First-principles data

| compound | symmetry | case | functional | remark | result | experiment |
|---|---|---|---|---|---|---|
| MgAg5Zn | P4/mmm | - | SCAN | - | density of states within about 0.4 eV of the Fermi level 0.298 states/eV per atom | - |
| CuMnVO4 | Cmcm | - | r2SCAN+U | - | elastic constant (C44) 40.9 GPa; elastic constant (C55) 38.1 GPa; elastic constant (C66) 30.4 GPa | - |
| C14H6Br2O2 | P-1 | - | r2SCAN+rVV10 | - | electrons per atom (filled shells, C 2p) 2.6; band centre from the valence band top (filled shells, C 2p) -5.02 eV; electrons per atom (filled shells, H 1s) 0.7; band centre from the valence band top (filled shells, H 1s) -5.87 eV; electrons per atom (filled shells, O 2p) 4.5; band centre from the valence band top (filled shells, O 2p) -3.66 eV | - |
| Eu₃O₇Os | No. 63 | - | r²SCAN | - | mean Bader charge (Eu) 2.05 e; mean Bader charge (Os) 2.42 e; mean Bader charge (O) -1.22 e | - |
| Ni₅Pd₅Ta₂ | No. 47 | -2% uniaxial strain along [010] | GGA-PBEsol | - | density of states within about 0.4 eV of the Fermi level 0.772 states/eV per atom; energy relative to the unstrained cell 3.032 meV/atom; uniaxial stress, positive in tension -3.594 GPa | - |
| interface between crystalline Hf₃WN₄ and a-HfO₂, with 2 O/nm² at the interface | - | - | r2SCAN with HSE06 band edges | a learned potential made the glass; doubtful | hole barrier 4.083 eV | - |
| C₂H₅N₇O₄ | No. 14 | at 1 GPa | CHGNet 0.3.0+D3(BJ) (machine-learned potential) | doubtful: it relaxed to a cell whose proportions differ from the given one's by over 8% | volume 8.9 Å³ per atom | C2H5N7O4 (P21/c) at ambient pressure: volume = 9.37 Å³/atom (153 K, diffraction) |
| Cd₂FP | No. 141 | - | r2SCAN+rVV10 | - | net moment 0.00 μB per atom | - |
| Cu₃LaMn₄O₁₂ | No. 204 | - | r2SCAN+U | - | volume 9.8 Å³ per atom | - |
| AsBe₂Ge₂P₃ | No. 5 | - | optB86b-vdW | - | calculated smallest direct gap 1.167 eV | - |
| Ge₄STe₃ | No. 13 | (101̄) facet, Ge4STe3 termination above Ge4STe3 | r2SCAN+rVV10 | - | tensile surface stress averaged over directions -0.3 N/m | - |
| B₂CrTi | No. 38 | - | r²SCAN | - | volume 9.2 Å³ per atom | - |